First-principles data

MS2 run on MgZnSe2 (P3m1), +2% biaxial strain in the (0001) plane finished: theoretical lowest direct band-gap energy E_dir = 1.920 eV
HSE06@PBE run on cubic BaSnO3 (Pm-3m), at 5 GPa finished: theoretical lowest direct band-gap energy E_dir = 3.421 eV; vs observed: BaSnO3 (Pm-3m) at ambient pressure: smallest direct gap = 3.5 eV (single crystal, onset of direct absorption, approximate, ellipsometry)
GW (G₀W₀@PBE) run on w-boron nitride, under an applied pressure of 16 GPa finished: theoretical lowest direct band-gap energy E_dir = 10.47 eV; vs observed: BN (hexagonal (h-BN), P63/mmc): smallest direct gap = 6.4 eV (film, 300 K, photocurrent spectroscopy)
PBE run on Al2CaPbSi (P3m1, No. 156), (11-20) surface plane, thickness t = 6.5 Å (remark: doubtful: the gap is so narrow that the bands may be crossed or inverted) finished: theoretical lowest direct band-gap energy E_dir = 0.108 eV
PBE run on AlGa4P5 (Imm2, No. 44), -1.5% (010) biaxial strain, out-of-plane dimension fixed finished: theoretical lowest direct band-gap energy E_dir = 1.588 eV
HSE06@PBE run on Ag3SBr (silver sulfide bromide) (R3, No. 146) finished: theoretical lowest direct band-gap energy E_dir = 1.892 eV
PBE0@PBE run on AlGaSb2 (P3m1, No. 156) finished: theoretical lowest direct band-gap energy E_dir = 1.700 eV
PBEsol run on cubic mercuric fluoride, uniaxially strained by -1.6% along [111] finished: theoretical lowest direct band-gap energy E_dir = 0.903 eV
LDA run on half-Heusler NiSbY, uniaxially strained by -1.5% along [001] finished: theoretical lowest direct band-gap energy E_dir = 1.301 eV
GW (G₀W₀@PBEsol) run on zinc-blende beryllium sulfide (F-43m, No. 216) finished: theoretical lowest direct band-gap energy E_dir = 7.146 eV
PBEsol run on InNaSe2 (R-3m, No. 166), constrained to the NaInS2 lattice finished: theoretical lowest direct band-gap energy E_dir = 1.310 eV
HSE06@PBE run on alpha-germanium telluride (R3m, No. 160) finished: theoretical lowest direct band-gap energy E_dir = 0.780 eV